DFT-r2SCAN run on BeB2S4 (space group #33) finished: magnetization M = 0.00 μB per atom
r²SCAN, with polar phonons by Feynman's polaron run on Zr2NaN3 (space group #71) finished: Fröhlich polaron mass for electrons = 0.429 m_e
DFT-r2SCAN run on Al2SrH2 (space group #164) finished: calculated bandgap = 0.00 eV
DFT-r2SCAN run on CdSrSiS4 (space group #40) finished: E_f = -1.33 eV per atom
PET-MAD-S 1.6+D3(BJ) (machine-learned potential) run on HfSSe, freestanding sheet, parallel bilayer, S-on-Hf stacking finished: bilayer binding energy = 0.325 J/m2
DFT-r2SCAN run on Rh5Mg2GdB2 (space group #65) finished: largest atom-resolved magnetic moment = 7.01 μ_B, volume magnetization μ_0M = 0.60 T, absolute spin polarisation at the Fermi level = 3 %, ferromagnetic stabilization energy relative to the lowest competing magnetic order = 1 meV per magnetic atom
r²SCAN+rVV10 run on SiSbH (space group #36) finished: calculated bandgap = 1.80 eV
DFT-r2SCAN run on scheelite-type potassium pertechnetate, temperature: 300 finished: 4ph scattering rate Γ_4ph normalised by the total rate for heat-carrying modes at 300 K (BTE with r2SCAN force constants) = 24 %
DFT-r2SCAN run on Cu2K4Sb3Te8 (space group #160) finished: calculated density = 4.93 g/cm³, ΔE vs. competing phases = 26 meV per atom, E_coh = 2.73 eV per atom, total density of states (TDOS) at E_F = 0.24 per eV per atom
DFT-PBEsol run on thortveitite-type scandium disilicate, under biaxial strain of -1% in the (001) plane finished: cell parameter a = 6.421 Å, unit-cell edge length b = 8.417 Å, lattice constant c = 4.744 Å, calculated density = 3.421 g/cm³, avg. NN distance r_NN = 1.712 Å, shortest Sc–neighbor distance in the first coordination shell = 2.066 Å; vs expt.: Sc2Si2O7 (C2/m): a = 6.505, b = 8.501, c = 4.68 Å (295 K, powder X-ray diffraction, on the paper's own axes); unstrained Sc2Si2O7 (thortveitite, C2/m): density = 3.3 g/cm³
PET-MAD-S 1.6+D3(BJ) (machine-learned potential) run on BiCdO2Cl (space group #11), freestanding sheet, thickness of 2 layers finished: cleaving energy = 1.01 J/m2
DFT-r2SCAN run on rock-salt holmium monotelluride finished: calculated density = 8.53 g/cm³, ΔE vs. competing phases = 42 meV per atom, total density of states (TDOS) at E_F = 0.54 per eV per atom